First-principles data

1. Ag<sub>2</sub>As<sub>3</sub> (space group C2/m): r²SCAN shifted to the HSE06 gap calculated optical absorption onset relative to E<sub>g</sub> 0.41 eV, direct-transition absorption onset at α = 10 × 10⁴ cm⁻¹ 1.73 eV, optical absorption coefficient for vertical transitions at a wavelength of 589 nm 20 per μm, ideal solar cell efficiency for a 0.5 μm thick absorber with direct absorption only 18.1 %
2. RbLiZnO<sub>2</sub> (space group I-4m2), (100) facet, d<sub>slab</sub> = 5.2 Å: r²SCAN+D3(BJ) E<sub>vac</sub> − E<sub>VBM</sub> 3.51 eV
3. Sr<sub>2</sub>Ag<sub>3</sub>Al<sub>5</sub> (space group Ibam): r2SCAN V<sub>zz</sub> at the Sr nucleus 2.44 ×10²¹ V/m², asymmetry parameter of the electric field gradient at Sr 0.02, magnitude of C<sub>Q</sub>(Sr) 18.0 MHz, Sr NQR frequency ν<sub>NQR</sub> (highest line) 3.00 MHz
4. La<sub>5</sub>BiTe<sub>5</sub> (space group C2/m): r²SCAN+rVV10 worst-axis ρ<sub>0λ</sub> 42.5 ×10⁻¹⁶ Ω m²
5. Tb4ZrAl15 (space group R-3m): r2SCAN density of states at the Fermi level 0.26 per eV per atom
6. Sc<sub>3</sub>MgFe<sub>2</sub> (space group P4/mmm): r2SCAN volume 19.3 Å³/atom
7. MgInTiS<sub>4</sub> (space group Imma): r²SCAN+U and HSE06 max. polar LO freq. 406 cm⁻¹
8. cubic antiperovskite Sr<sub>3</sub>BiN: r²SCAN and r²SCAN+rVV10 static relative permittivity 27.9
9. SnSi3 (space group Imm2), +1.6% uniaxial strain along [001]: HSE06 min. optical phonon freq. at Γ (imag. as negative) 51.28 cm⁻¹
10. Ba2LaHfO6 (space group C2/m): r2SCAN V<sub>zz</sub> at the Ba nucleus -5.99 ×10²¹ V/m², asymmetry parameter of the electric field gradient at Ba 0.75, magnitude of C<sub>Q</sub>(Ba) 34.2 MHz, Ba NQR frequency ν<sub>NQR</sub> (highest line) 18.6 MHz, V<sub>zz</sub> at the La nucleus -3.57 ×10²¹ V/m², asymmetry parameter of the electric field gradient at La 0.45
11. TiSi2-type titanium digermanide, -0.5% strain applied along the [001] axis: HSE06 volume 15.7 Å³/atom; vs lab value: unstrained TiGe2 (Fddd): volume = 15.97 Å³/atom (diffraction)
12. IrSi(010) on NbC(100): r²SCAN+rVV10 interface separation energy 2.50 J m⁻², smallest cross-interface atomic separation 2.00 Å, work function difference (IrSi minus NbC) 1.21 eV
13. NbMn<sub>2</sub>Fe (space group P4/mmm): SevenNet-0 (machine-learned potential) VRH shear modulus G 56.36 GPa, Hill-averaged Young's modulus 155.1 GPa, elastic stiffness c11 315.6 GPa, elastic stiffness c12 149.6 GPa, elastic stiffness c13 185.1 GPa, elastic stiffness c33 227.5 GPa
14. monoclinic silver(II) oxide, at T = 300 K: r2SCAN ω at 50% κ<sub>ph</sub> accumulation (100 nm grains) 89 cm⁻¹, ω at 90% κ<sub>ph</sub> accumulation (100 nm grains) 257 cm⁻¹
15. C<sub>10</sub>H<sub>10</sub>N<sub>4</sub>O<sub>8</sub>U (space group P-1): r²SCAN+rVV10 hole effective mass at 2° from the a axis 3.0 m_0, m<sub>h</sub>* (20° from b) 38 m_0
16. baddeleyite-type titanium dioxide (space group P2<sub>1</sub>/c), V<sub>Ti</sub>: r²SCAN with HSE06 band edges (remark: further charges may be stable) (+/2+) charge transition level above the VBM 0.60 eV, (+/2+) charge transition level below the CBM 3.24 eV, (0/+) charge transition level above the VBM 0.78 eV, (0/+) charge transition level below the CBM 3.06 eV, (4-/0) charge transition level above the VBM 1.59 eV, (4-/0) charge transition level below the CBM 2.25 eV
17. amorphous Ge31Se53Te16: r²SCAN with HSE06's shift (remark: a learned potential made the glass; this method failed a lab check: Tauc gap, between like materials) calculated Tauc optical gap 1.139 eV
18. amorphous Al90La10 oxide: r2SCAN (remark: a learned potential made the glass) zero-frequency dielectric constant 11.070
19. Zn2GaV3O8 (space group R-3): r²SCAN+U heat capacity per unit mass at constant volume and 298 K 0.544 J/(g K)
20. cubic perovskite potassium zinc fluoride: HSE06+D3 calculated bandgap 6.38 eV
21. Fr<sub>2</sub>NbOCl<sub>5</sub> (space group I4mm): r²SCAN+rVV10 electron density-of-states effective mass 2.6 m_0, effective density of states in the conduction band at 300 K 1e+20 cm⁻³, splitting between the lowest and second-lowest conduction bands 1.50 eV, effective mass of holes 3.2 m_0, effective hole mass for density of states calculations 5.8 m_0, effective density of states for holes at T = 300 K 3.5e+20 cm⁻³
22. YV<sub>2</sub>B<sub>6</sub> (space group P6/mmm): r2SCAN shortest B–B distance 1.69 Å, shortest V–B distance 2.45 Å, shortest Y–B distance 2.50 Å
23. La5As4S (space group Immm): r²SCAN+rVV10 elastic shear modulus 44.9 GPa, elastic modulus 112 GPa, Poisson ratio (ν) 0.25, theoretical density 5.96 g/cm^3, bulk modulus 74.6 GPa, Ranganathan–Ostoja-Starzewski anisotropy index 0.96
24. NiRh<sub>4</sub>Pd (space group P4/mmm): HSE06 calculated bandgap 0.00 eV
25. Ce2CmO6 (space group P-3m1): r2SCAN average Ce Bader charge 2.40 e, ⟨q<sub>Bader</sub>⟩(Cm) 2.35 e, average O Bader charge -1.19 e
26. TaWMo2 (space group Cmmm): r2SCAN heat of formation -0.07 eV per atom
27. Zr5TaFe4 (space group P4/mmm): r2SCAN (remark: metallic, and in good metals electrons carry most of the heat) Pugh's ductility index (B/G) 2.48, longitudinal wave velocity 4.76 km/s, transverse sound velocity 2.44 km/s, average acoustic velocity 2.73 km/s, Debye temperature 316 K, theoretical minimum κ<sub>L</sub> 0.81 W m-1 K-1
28. Rb<sub>2</sub>HfBr<sub>4</sub>I<sub>2</sub> (space group C2/m), -1.2% strain applied along the [010] axis: r2SCAN (remark: without LO-TO splitting) highest Γ-point phonon frequency 198 cm⁻¹
29. P-3m1 La2O3(0001) on P-3m1 CaCd2As2(0001): r²SCAN+rVV10 interface separation energy 0.55 J m⁻², smallest cross-interface atomic separation 2.43 Å, dipole-induced potential shift at the interface -0.65 eV
30. Ni<sub>0.75</sub>Ca<sub>0.25</sub>Nb<sub>2</sub>O<sub>6</sub> (space group Pbcn), random substitutional alloy: r²SCAN+U mean separation between nearest-neighbor nickel and oxygen atoms 2.09 Å, mean separation between nearest-neighbor calcium and oxygen atoms 2.28 Å
31. Li3Fe2O6 (space group C2/m): HSE06 maximum absolute site-projected moment within Fe spheres 3.07 μ_B
32. substitutional C on the As site at the Al<sub>0.25</sub>Ga<sub>0.75</sub>As/GaAs(001) interface, 1.56·10¹⁴ at./cm²: HSE06 site energy when replacing arsenic in the interior of GaAs, with the main interface site taken as zero 0.11 eV, energy of the As-site substitutional defect in the fourth atomic layer on the GaAs side, relative to the primary interface site 0.13 eV, impurity energy on the As sublattice in the first atomic plane of Al<sub>0.25</sub>Ga<sub>0.75</sub>As, referenced to the principal interfacial site 0.00 eV, site energy when replacing arsenic in the interior of Al<sub>0.25</sub>Ga<sub>0.75</sub>As, with the main interface site taken as zero 0.04 eV